Calculated properties

Formula & Symmetry & System & Method & Remark & Result & measured \\
\hline
Ta2Rh2In & - & thin (001)-oriented layer, thickness t ≈ 8 Å (ordered-cell indices), V substitution at the outermost Ta sites & MS-PBEl & - & calculated band gap 0.00 eV & - \\
MgGeP2 & I-42d & +1% biaxial strain in the (001) plane & HSE06 & - & calculated band gap 2.03 eV & unstrained MgGeP2 (sphalerite, F-43m): band gap = 2.0 eV \\
AgCuIn2Se4 & I-4 & (001) surface, terminated by a half-occupied layer of Se, with AgIn beneath, from the bulk band edges & r2SCAN+rVV10 & - & surface ionization energy 4.76 eV & - \\
Ca3Mn2Ir2O12 & P1 & - & r2SCAN+U & - & bulk modulus 139 GPa & - \\
WTi3C4 & I4/mmm & vanadium dopant on a tungsten site, substitution level 1/4 & r2SCAN+SOC & - & density of states within about 0.4 eV of the Fermi level 0.294 states/eV per atom & - \\
alpha-quartz silica & - & zirconium–lithium complex (Zr(Si)–Li(i)) & HSE06 & - & transition level above valence band (+1/0) 6.16 eV; transition level below conduction band (+1/0) 1.63 eV & - \\
CaMgF4 & Cmc2_1 & - & HSE06 & - & calculated band gap 9.07 eV & - \\
CaMnF6 & R-3 & +1% equibiaxial strain in (0001) & WC & - & net moment 0.38 μB per atom & - \\
Ca5CuZn4 & P4/mmm & - & r²SCAN & - & absorption of a small sphere in water (400 to 700 nm) 35 μm²/μm³; absorption of a small sphere in water (700 to 1350 nm) 5.4 μm²/μm³ & - \\
WRu3Al2 & - & thin (110)-oriented layer, slab thickness ca. 8 Å, Miller indices {110} referred to the underlying cubic lattice & LDA & - & density of states within about 0.2 eV of the Fermi level 0.680 states/eV per atom & - \\
CZTS (Cu2ZnSnS4) & I-4 & +3.6% (001) biaxial strain, out-of-plane dimension fixed & r²SCAN & - & calculated band gap 0.25 eV & - \\
KLi5Bi2 & P3m1 & - & PBEsol+D3(BJ) & - & lowest optical phonon at the zone centre (negative if imaginary) 32.19 cm⁻¹ & - \\
C5H6F6O2 & P1 & - & r2SCAN+rVV10 & - & volume 9.1 Å³ per atom & volume = 10.01 Å³/atom (283 K, diffraction) \\
Cd2AsI & I-42d & at a pressure of 2 GPa & HSE06 & - & lowest optical phonon at the zone centre (negative if imaginary) 25.13 cm⁻¹ & - \\
Zn2Ta2NF11 & C2 & - & HSE06 & - & calculated band gap 5.10 eV & - \\
BAs(111)A covered by Ag(111), lattice match 3 & - & - & r2SCAN+rVV10 & this method failed a lab check: work of separation & work of separation 1.53 J/m² & - \\